Simulation summary

r2SCAN+rVV10 gives ScSi(001) on a TeO2(100) substrate a shortest film–substrate distance of 1.95 angstrom and an interface dipole potential step ΔV of 0.13 eV. r2SCAN with HSE06 band edges gives a bismuth vacancy (V_Bi) in rhombohedral perovskite BiAlO3 (Δμ at the growth limit of lowest defect ΔH_f) a defect formation energy E^f for a mid-gap Fermi level of 1.35 eV. r²SCAN predicts that TlCr3S5 in C2/m (T = 300 K) has a median mean free path of heat-carrying phonons of 8.5 nm, a median velocity of the phonons responsible for heat conduction of 2.1 km/s and a thermal-conductivity-weighted median phonon lifetime of 4.2 ps. PBE0 gives Bi4GeTe7 in P-3m1 a theoretical E_g^dir of 1.78 eV. In experiments on Bi4GeTe7 (P-3m1), the band gap is 0.21 eV (powder, temperature dependence of resistivity in the intrinsic region). r2SCAN+rVV10 predicts that C20H18N4O15P2V4 in P-1 has a Curie–Weiss temperature of -3.4 K. r²SCAN predicts that CaTi3Bi4 in Fmmm has an elastic modulus c11 of 128 GPa, an elastic modulus c12 of 31.9 GPa, an elastic modulus c13 of 29.4 GPa, an elastic modulus c22 of 124 GPa, an elastic modulus c23 of 39.4 GPa and an elastic modulus c33 of 101 GPa. r²SCAN predicts that a neutral germanium vacancy (V_Ge) in ZrGe in Pnma (Ge-rich) has an unrelaxed defect formation energy of 2.70 eV and a net moment change of 0.0 μ_B. vdW-DF-cx gives Hf3ZrCN3 in Pm-3m (biaxial ε_∥ = +1.6%, (110) plane) an electronic density of states near the Fermi level (within about 0.2 eV) of 0.287 states/eV per atom.